{"compound": "Na4MgU3N8", "space_group": "R-3m", "method": "r²SCAN", "mean Bader charge (Na) [e]": 0.84, "mean Bader charge (Mg) [e]": 1.73, "mean Bader charge (U) [e]": 2.47, "mean Bader charge (N) [e]": -1.57}
{"compound": "SrLa2SnO6", "space_group": "R-3", "method": "PBEsol+D3", "computed band gap [eV]": 3.64}
{"compound": "ZnGeF4", "space_group": "P-1", "method": "r²SCAN and r²SCAN+rVV10", "highest polar longitudinal frequency [cm-1]": 604}
{"compound": "TlHgSnBr5", "space_group": "C2/c", "method": "r²SCAN+rVV10", "mean Bader charge (Tl) [e]": 0.73, "mean Bader charge (Hg) [e]": 0.71, "mean Bader charge (Sn) [e]": 1.21, "mean Bader charge (Br) [e]": -0.53}
{"compound": "Ba2LuPO6", "space_group": "Fm-3m", "method": "PBEsol", "lowest optical phonon at the zone centre (negative if imaginary) [cm⁻¹]": 136.2, "mean electronic relative permittivity": 4.541, "long-wavelength refractive index (mean over directions)": 2.131, "birefringence (extraordinary less ordinary index)": 0.000}
{"compound": "orthorhombic CaNb2O6(100)/TiO2(101) [I41/amd]", "method": "r²SCAN+rVV10 with HSE06 band edges", "valence offset (film less substrate) [eV]": 2.58, "conduction offset (film less substrate) [eV]": 4.27}
{"compound": "Sr3La2CoFe4O15", "space_group": "R-3m", "method": "r²SCAN+U", "formation energy [eV/atom]": -2.42}
{"compound": "Ba2CaF6(110) surface", "space_group": "Immm", "system": "F termination above 2 F, from the bulk band edges", "method": "HSE06", "surface ionization energy [eV]": 8.78}
{"compound": "largely disordered Zn3Cd gate on HfO2", "method": "r²SCAN", "remark": "a learned potential made the glass", "work function of the parted electrode [eV]": 4.058, "unrelaxed work of separation [J/m²]": 0.745}
{"compound": "Co4Ni8Cu", "space_group": "C2/m", "method": "r²SCAN", "states at the Fermi level [per eV per atom]": 0.89}
{"compound": "TaNi", "space_group": "R-3m", "method": "r²SCAN", "formation energy [eV/atom]": -0.26}
{"compound": "TaVWSi6", "space_group": "Fmm2", "method": "PBEsol+DMFT", "largest lasting moment of a d shell in the paramagnet [μB]": 0.167, "largest instantaneous moment of a d shell [μB]": 1.833, "mass enhancement of the quasiparticles": 1.099}
{"compound": "Sr2Ag4In3", "space_group": "Cmce", "method": "r²SCAN", "unscreened plasma energy of free electrons [eV]": 4.23, "least unscreened plasma energy over polarisations [eV]": 4.03, "lowest plasmon [eV]": 9.54, "plasmonic quality −ε1/ε2 at 633 nm": 1.1, "sunlight absorbed by an opaque piece [%]": 26, "daylight through a 10 nm film [%]": 34}
{"compound": "manganese fluorotitanate", "space_group": "Fm-3m", "system": "[111] axis strained uniaxially by +1%", "method": "r²SCAN", "lowest optical phonon at the zone centre (negative if imaginary) [cm⁻¹]": -36.87}
{"compound": "Zr2Pt2Cu2InAl", "space_group": "P-4m2", "method": "r²SCAN", "absorption of a small sphere in water (400 to 700 nm) [μm²/μm³]": 13, "absorption of a small sphere in water (700 to 1350 nm) [μm²/μm³]": 3.5}
{"compound": "AcInSn2Br8", "space_group": "P-1", "method": "r²SCAN+rVV10", "nearest neighbours (Sn–Br) [Å]": 2.71, "nearest neighbours (Ac–Br) [Å]": 3.03, "nearest neighbours (In–Br) [Å]": 3.20}
{"compound": "Y3Rh4As4", "space_group": "Immm", "method": "r²SCAN", "volume [Å³/atom]": 17.9}
{"compound": "Ni6Zn5Ga", "space_group": "P2/m", "method": "r²SCAN", "unscreened plasma energy of free electrons [eV]": 6.25, "least unscreened plasma energy over polarisations [eV]": 5.21, "lowest plasmon [eV]": 14.98, "plasmonic quality −ε1/ε2 at 633 nm": 0.62, "sunlight absorbed by an opaque piece [%]": 37, "daylight through a 10 nm film [%]": 37}
{"compound": "K2N2SO5", "space_group": "Pnma", "method": "r²SCAN", "electron effective mass [m_e]": 8.30}
{"compound": "Zr3OsCu", "space_group": "Cmcm", "method": "r²SCAN", "states at Fermi level with spin-orbit coupling [per eV per atom]": 0.82, "cohesive energy with spin-orbit coupling [eV/atom]": 6.00}
{"compound": "delafossite silver chromium dioxide", "method": "r²SCAN+U", "shear modulus [GPa]": 49.7, "Young's modulus [GPa]": 135, "Poisson ratio": 0.36, "density [g/cm³]": 6.63, "hydrostatic bulk modulus [GPa]": 158, "universal anisotropy index": 5.9, "lab value": "density 6.63 g/cm³ (delafossite type)"}
{"compound": "η-carbide-type Zr4Pt2O", "method": "r²SCAN", "field gradient Vzz (O) [×10²¹ V/m²]": 0.30, "field gradient's asymmetry (O)": 0.00, "quadrupole coupling size (O) [MHz]": 0.188, "highest NQR line (O) [MHz]": 0.056}
{"compound": "BaSbS2F", "space_group": "P21/c", "method": "r²SCAN+D3(BJ)-ATM", "computed smallest direct gap [eV]": 2.220}
{"compound": "Sb4Te3", "space_group": "R-3m", "method": "r²SCAN+D3(BJ)", "volume [Å³/atom]": 32.0, "lab value": "volume 31.50 Å³/atom (293 K, diffraction)"}